Formula	Symmetry	Method	V(300 K) [Å3/atom]	Crystal density (300 K) [g/cm3]	B_static [GPa]	K(T = 0 K) [GPa]	K(T = 300 K) [GPa]	Isobaric heat capacity at room temperature [J/(mol K)]	measured
karrooite (MgTi2O5)	Cmcm	r²SCAN	11.48	3.62	176	171	169	148.0	volume 11.37 Å³/atom (diffraction), density 3.58 g/cm³, bulk modulus 158 GPa (karrooite (pseudobrookite type), disordered cations, K' fixed at 4, high-pressure X-ray diffraction), heat capacity 147 J/(mol K) (298.15 K)
rhombohedral CdSe	R3m, #160	r2SCAN+rVV10	28.49	5.58	54	53	53	48.2	CdSe (P63mc): volume 28.05 Å³/atom (diffraction), density 5.74 g/cm³ (300 K), bulk modulus 53 GPa, heat capacity 49.4 J/(mol K) (298 K, experimental value quoted from handbooks)
orthorhombic BaCr2O4	Pmmn, #59	r2SCAN+U	13.62	5.32	128	126	124	135.1	volume 13.37 Å³/atom (diffraction); BaCr2O4 (orthorhombic): density 4.9 g/cm³
Ga7AlSb8	F-43m	r2SCAN+rVV10	28.72	5.38	56	55	55	379	-
Nb2O2F3	C2/c	r²SCAN	12.99	5.02	102	101	100	141.4	volume 12.79 Å³/atom (296 K, diffraction)
CuCd2GaTe4	I-42m	r2SCAN+rVV10	30.81	5.85	49	48	47	194.4	-
beta-Si3N4	P63/m	r²SCAN	10.47	3.18	255	249	249	91.7	volume 10.40 Å³/atom (295 K, diffraction), density 3190 kg/m³ (β, theoretical pore-free density), bulk modulus 234 GPa (β, ceramic, hot-pressed, textured), heat capacity 98 J/(mol K) (ceramic, hot-pressed, >95% Si3N4)
rhombohedral MgB9N	R-3m, #166	r²SCAN	7.98	2.56	215	208	206	129	volume 7.96 Å³/atom (293 K, diffraction), density 2.57 g/cm³ (trigonal, X-ray density from lattice parameters)